{"formula": "Ga1 Sc1", "sg": "P4/mmm", "xc": "r2SCAN", "net spin moment [Bohr magnetons per atom]": 0.00}
{"formula": "Fe3 N2", "sg": "Pbcm", "xc": "r2SCAN", "net spin moment [Bohr magnetons per atom]": 0.00}
{"formula": "Mn1 S2 Zn1", "sg": "P3m1", "xc": "r2SCAN", "net spin moment [Bohr magnetons per atom]": 0.00}
{"formula": "Au2 Mo1 Pd2 Te5", "sg": "P312", "xc": "r²SCAN+rVV10", "net spin moment [Bohr magnetons per atom]": 0.00}
{"formula": "CrAu2", "sg": "P63/mmc", "xc": "PBEsol+SOC", "remark": "not the ground state", "net spin moment [Bohr magnetons per atom]": 1.26}
{"formula": "Co1 La1 Zn2", "sg": "R3m", "xc": "r2SCAN", "net spin moment [Bohr magnetons per atom]": 0.00}
{"formula": "Mn1 Pt5 Si1", "sg": "P4/mmm", "xc": "r2SCAN", "net spin moment [Bohr magnetons per atom]": 0.62}
{"formula": "F5 Np1", "sg": "I4/m", "xc": "r²SCAN+rVV10", "net spin moment [Bohr magnetons per atom]": 0.00}
{"formula": "Au6 Pd1 Ti1", "sg": "C2/m", "xc": "r2SCAN", "net spin moment [Bohr magnetons per atom]": 0.06}
{"formula": "Ag1 F9 Pd2 Rb3", "sg": "P-3m1", "xc": "r2SCAN", "net spin moment [Bohr magnetons per atom]": 0.00}
{"formula": "Cl2 Co1 H6 N2", "sg": "C2/m", "xc": "r²SCAN+U+rVV10", "net spin moment [Bohr magnetons per atom]": 0.00}
{"formula": "Tl-2212 (Tl2Ba2CaCu2O8)", "xc": "r2SCAN", "net spin moment [Bohr magnetons per atom]": 0.00}
{"formula": "Co1 O8 Sb1 Sr4", "sg": "Cmmm", "xc": "r²SCAN+U", "net spin moment [Bohr magnetons per atom]": 0.00}
{"formula": "Ga1 Ni8 Pt6", "sg": "P-1", "xc": "r2SCAN", "net spin moment [Bohr magnetons per atom]": 0.52}
{"formula": "Cd1 Ge3 O24 P6 Sr2", "sg": "Cm", "xc": "r²SCANh", "net spin moment [Bohr magnetons per atom]": 0.00}
{"formula": "Ag1 Co1 Ga4 Sc2", "sg": "Amm2", "xc": "r2SCAN", "net spin moment [Bohr magnetons per atom]": 0.00}
{"formula": "Sc3CoNi8", "sg": "R3m", "xc": "r2SCAN", "net spin moment [Bohr magnetons per atom]": 0.25}
{"formula": "SrRuO3", "sg": "C2/m", "experimental value": "SrRuO3 (orthorhombic perovskite, Pnma): saturation moment per atom = 0.32 μB (single crystal, magnetization)", "xc": "r2SCAN", "net spin moment [Bohr magnetons per atom]": 0.00}
{"formula": "Br12 Cs4 In3 Pu1", "sg": "Im-3m", "xc": "r²SCAN+U", "net spin moment [Bohr magnetons per atom]": 0.00}
{"formula": "Ba1 Fe1 In1 O4", "sg": "P2_1", "xc": "r²SCAN+U", "net spin moment [Bohr magnetons per atom]": 0.00}
{"formula": "Al1 C1 Fe2 Pt1", "sg": "P4/mmm", "xc": "MS-PBEl", "remark": "doubtful: the cell isn't fully relaxed", "net spin moment [Bohr magnetons per atom]": 0.67}
{"formula": "Br12 Cl36 Cs15 Rb1 Sn8", "sg": "Pmm2", "xc": "r2SCAN", "net spin moment [Bohr magnetons per atom]": 0.00}
{"formula": "Cr2 N1 Ru1", "sg": "R3m", "xc": "r2SCAN", "net spin moment [Bohr magnetons per atom]": 0.00}
{"formula": "Co1 Ru2 Sb1", "sg": "Fm-3m", "xc": "r²SCAN+rVV10", "net spin moment [Bohr magnetons per atom]": 0.59}
{"formula": "Fe1 Se2 V1", "sg": "P2_1/c", "xc": "r²SCAN+rVV10", "net spin moment [Bohr magnetons per atom]": 0.00}
{"formula": "Fe4 Mn3", "sg": "I4/mmm", "xc": "r2SCAN", "net spin moment [Bohr magnetons per atom]": 0.54}
{"formula": "SrCu2O2", "sg": "I41/amd", "xc": "r²SCAN+rVV10", "net spin moment [Bohr magnetons per atom]": 0.00}
{"formula": "Cs1 I6 Sb1 V1", "sg": "P312", "xc": "r²SCAN+U+rVV10", "net spin moment [Bohr magnetons per atom]": 0.00}
{"formula": "Co3Si", "sg": "Cmcm", "xc": "r2SCAN", "net spin moment [Bohr magnetons per atom]": 0.85}
{"formula": "As1 B1 Be2 Se2", "sg": "Cmc2_1", "xc": "HSE06", "net spin moment [Bohr magnetons per atom]": 0.00}
{"formula": "Br6 Mn2 Zn1", "sg": "C2/c", "xc": "r²SCAN+U+rVV10", "net spin moment [Bohr magnetons per atom]": 0.00}
{"formula": "Fe3 Sn1 Ta2", "sg": "P6_3/mmc", "xc": "r2SCAN", "net spin moment [Bohr magnetons per atom]": 0.00}